DFT results

- SrBiCr2O6 [P1]: r2SCAN+U effective mass of electrons 4.50 m₀
- HfS2 on WSe2: r2SCAN+rVV10 with HSE06 band edges (remark: this method failed a lab check: barrier for holes) valence band discontinuity ΔEv (positive if higher in WSe2) 1.61 eV
- CaVSi4O10 [P4/ncc]: r2SCAN+U Bader partial charge averaged over Ca sites 1.66 e, Bader partial charge averaged over V sites 1.54 e, Bader partial charge averaged over Si sites 3.35 e, Bader partial charge averaged over O sites -1.66 e
- KSrZr2O6 [P4/mmm]: r2SCAN meta-GGA volume 14 Å3/atom
- Rb3Mg2SnBr9 [P-3m1]: r2SCAN+rVV10 effective mass of electrons 0.35 m₀
- Ba4AsSe2Cl [P2/m]: PET-MAD-S 1.6+D3(BJ) (machine-learned potential) (remark: without LO-TO splitting) top zone-centre optical mode 147 cm-1
- LaSb3O9 [Cmcm], substitutional nickel on the antimony site (NiSb), Wyckoff site 8f, x = 0, y = 0.38, z = 0.59: r2SCAN with HSE06 band edges (remark: further charges may be stable) ε(0/-) − Ev 1.21 eV, Ec − ε(0/-) 2.30 eV, ε(-/2-) − Ev 2.56 eV, Ec − ε(-/2-) 0.95 eV, ε(2-/3-) − Ev 3.28 eV
- monoclinic ZrO2 [P21/c], C on O's site next to Ca on Zr's site: HSE06 hybrid DFT metastable ε(3-/4-) − Ev 3.66 eV, metastable Ec − ε(3-/4-) 1.55 eV
- V6ON5 [I4/mmm], using the Nb6ON5 cell parameters: r2SCAN meta-GGA computed band gap 0.0 eV
- Hg2As3Br [C2/c], hydrogen interstitial (H_i): r2SCAN+rVV10 with HSE06 band edges ε(+/-) − Ev 1.26 eV, Ec − ε(+/-) 0.20 eV
- CsRb2KH4 [P4/mmm]: r2SCAN meta-GGA (remark: doubtful: the cell and its end members may not have kept one structure) formation energy referenced to the Pm-3m phases of Rb3KH4 and Cs3KH4 8.778 meV per atom
- rubidium cobalt fluoride [Pm-3m], 300 K: r2SCAN+U κ_lat 4.0 W/(m·K), kL (no isotope scattering) 4.0 W/(m·K), lattice thermal conductivity of a polycrystal with 100 nm grains 3.4 W/(m·K), lattice thermal diffusivity αL 1.5 mm²/s, CV per unit volume 2.66 MJ/(m³ K), heat-capacity-weighted relative anharmonic linewidth (% of phonon frequency) 3.5
- Y2Bi2O [C2/m]: r2SCAN+rVV10 shear modulus 31 GPa, E 78 GPa
- cubic zinc gallate (110) deposited on cubic germanium(110), fit 2: r2SCAN+rVV10 work of separation 1.41 J m-2, smallest cross-interface atomic separation 1.86 Å, interface dipole potential step ΔV -0.618 eV
- Co2Sn13 [P-1]: r2SCAN meta-GGA D(EF) 0.35 per eV per atom
- SrWON2 [Pmc21]: r2SCAN meta-GGA energy spacing of the two uppermost valence bands 0.00 eV
- Cd2AlNS2 [Cmc21], on the lattice of Zn2AlNS2: GGA-PBEsol effective mass of electrons 0.24 m₀
- CaRu4Ge6 [I-42m]: r2SCAN meta-GGA Re(ε) at 633 nm 12, ε″(633 nm) 13
- CaV2O4 (0 0 1) [C2221], O termination above V and, on the other side, CaO termination above O: r2SCAN+U average surface energy of the two slab faces 1.56 J m-2, energy of filled surface states above the top of the valence band 0.23 eV, mean tensile surface stress averaged over in-plane directions -0.3 N/m
- GaAl2P3 [P3m1], under biaxial strain of -3.6% in the (0001) plane, other dimensions fixed: PET-MAD-S 1.6+D3(BJ) (machine-learned potential) strain energy 36.85 meV per atom, average in-plane normal stress (+ tensile, − compressive) -8.858 GPa
- Sr2YNbO6 [C2/m]: HSE06 hybrid DFT computed band gap 4.8 eV [experiment: Sr2YNbO6 (P21/c): band gap = 3.9 eV (powder, diffuse reflectance)]
- YAuO2 [P63/mmc]: MACE-MPA-0 (machine-learned potential) formation energy per atom -2.4 eV atom⁻¹
- α-Bi2O2(SeO3): r2SCAN+rVV10 (remark: without LO-TO splitting) top zone-centre optical mode 817 cm-1
- Sc3Ni2Al4 [P-6]: r2SCAN meta-GGA resistivity–mean free path product along the worst axis 90.2 ×10⁻¹⁶ Ω m²
- LaAu11Al [C2/m]: r2SCAN meta-GGA L* (CIELAB colour) 84, a* value -1, b* value 13, CIELAB chroma C* 13
- WV2O6 [P42/mnm], -1.5% strain applied along the [100] axis: r2SCAN meta-GGA c-axis lattice parameter 8.895 Å, D_calc 6.720 g/cc, mean nearest-neighbor separation 1.934 Å, distance from oxygen to the closest atom in its first coordination shell 1.925 Å, largest O–ligand distance in the first coordination shell 2.014 Å, average transverse strain 0.584 % [experiment: unstrained WV2O6 (P42/mnm): a = 4.621, c = 8.896 Å (diffraction); unstrained WV2O6 (trirutile, P42/mnm): density = 6.64 g/cm³ (powder, X-ray density)]
- La3AsO6 [Cmc21]: r2SCAN meta-GGA computed Eg^dir 3.56 eV
- Fd-3m ZnGa2O4(100) on Fd-3m ZnRh2O4(100): r2SCAN+rVV10 smallest cross-interface atomic separation 1.97 Å, interface dipole potential step ΔV 0.453 eV
- γ-TiAl [P4/mmm]: EAM (force field) volume 17 Å3/atom
- RaP2 [P21/c]: r2SCAN+rVV10 Bader partial charge averaged over Ra sites 1.41 e, Bader partial charge averaged over P sites -0.71 e
- Au2AgSn [Fm-3m]: r2SCAN meta-GGA Sn 5p electron count per atom (filled states) 2.9, occupied Sn 5p band centre relative to EF -3.95 eV
- CaMg2AsSb [P3m1], neutral native magnesium interstitial (Mg_i), 45-atom simulation cell: DFT-LDA (remark: doubtful) M_tot per cell 0.160 μB, maximum site-projected spin moment 0.010 μB